First-principles data

## aluminium arsenate (AlAsO4) [Cmmm, No. 65]
harmonic phonons in HSE06 (as a correction to r²SCAN's) results
HSE06 ratio of the top to the bottom of the first phonon gap (1 if gapless): 1
ZPE (HSE06): 92.4 meV atom⁻¹
phonon entropy at 298 K calculated with the HSE06 hybrid functional: 68.4 J/(mol K)
harmonic vibrational specific heat C_v at T = 298 K calculated with HSE06: 94.8 J/(mol K)

## Pt2PdFeO6 [Cmmm, No. 65]
r²SCAN+U results
lattice vibrational entropy at 50 K: 10 J/(mol K)
lattice vibrational entropy at 100 K: 41 J/(mol K)
lattice vibrational entropy at 200 K: 112 J/(mol K)
lattice vibrational entropy at 298 K: 176 J/(mol K)
lattice vibrational entropy at 600 K: 322 J/(mol K)
lattice vibrational entropy at 1000 K: 442 J/(mol K)

## Ru2CO [I41/amd, No. 141]
PBEsol+DMFT results
γ: 10.464 mJ/(mol K²)

## NiMg5O6 [C2/m, No. 12]
r²SCAN+U results
constant-volume heat capacity (Cv, 50 K): 7 J/(mol K)
constant-volume heat capacity (Cv, 100 K): 53 J/(mol K)
constant-volume heat capacity (Cv, 200 K): 164 J/(mol K)
constant-volume heat capacity (Cv, 298 K): 223 J/(mol K)
constant-volume heat capacity (Cv, 600 K): 277 J/(mol K)
constant-volume heat capacity (Cv, 1000 K): 290 J/(mol K)

## chromium aluminium carbide MAX phase [P63/mmc, No. 194]
PBEsol+DMFT at 600 K with a fixed double counting, paramagnetic results
E_g (DMFT, paramagnetic): 0.0 eV
DFT+DMFT mass enhancement factor: 1.46
electronic specific heat coefficient γ per formula unit from dynamical mean-field theory: 10.7 mJ/(mol K²)
instantaneous on-site magnetic moment m_inst (DMFT): 1.988 Bohr magnetons
DMFT persistent local moment: 0.44 Bohr magnetons
experiment: band gap = 0 eV (a metal, no gap), Sommerfeld coefficient = 15.12 mJ/(mol K²) (Cr2AlC type, specific heat)

## scandium orthovanadate (ScVO4) [P2/c, No. 13]
PBEsol results
lowest zone-centre optic mode frequency (negative when imaginary): 91.57 1/cm
α_V/3 (300 K): 14.45 ppm/K
Grüneisen coefficient at a temperature of 300 K: 2.170
heat capacity C_p at 300 K: 113.04 J/(mol K)
S_298.15: 97.50 J/(mol K)
experiment: ScVO4 (zircon, I41/amd): linear thermal expansion coefficient = 4.05 10⁻⁶/K (along a, 293 to 1473 K, high-temperature XRD)

## amorphous Ti9.7Te23.7O66.7
r²SCAN+rVV10 results
remark: a learned potential made the glass
vibrational entropy at 300 K: 2.66 k_B per atom
zero-point vibrational energy (ZPVE): 65.3 meV atom⁻¹

## GaCo6Ti [P4/mmm, No. 123]
r²SCAN results
E_above_hull: 158 meV atom⁻¹
cohesive energy per atom: 4.58 eV per atom
N(E_F): 0.48 per eV per atom
Sommerfeld parameter γ from the bare DOS at E_F: 9.04 mJ/(mol K²)
mass per unit volume: 8.46 g/cc

## RuCoCaC2 [I-4m2, No. 119]
r²SCAN results
E_above_hull: 173 meV atom⁻¹
cohesive energy per atom: 5.63 eV per atom
N(E_F): 0.36 per eV per atom
Sommerfeld parameter γ from the bare DOS at E_F: 4.20 mJ/(mol K²)
mass per unit volume: 5.80 g/cc

## SnAg3Pd4 [I4/mmm, No. 139]
r²SCAN results
E_above_hull: 34 meV atom⁻¹
cohesive energy per atom: 3.79 eV per atom
N(E_F): 0.29 per eV per atom
Sommerfeld parameter γ from the bare DOS at E_F: 5.44 mJ/(mol K²)
mass per unit volume: 11.01 g/cc
formation energy with SOC: -0.250 eV per atom

## tetragonal zircon bismuth orthovanadate (BiVO4)
r²SCAN results
lattice vibrational entropy at 50 K: 17.4 J/(mol K)
lattice vibrational entropy at 100 K: 49.2 J/(mol K)
lattice vibrational entropy at 200 K: 105.0 J/(mol K)
lattice vibrational entropy at 298 K: 147.6 J/(mol K)
lattice vibrational entropy at 600 K: 237.6 J/(mol K)
lattice vibrational entropy at 1000 K: 309.6 J/(mol K)

## C15 Co2Zr
PBEsol+DMFT results
γ: 13.143 mJ/(mol K²)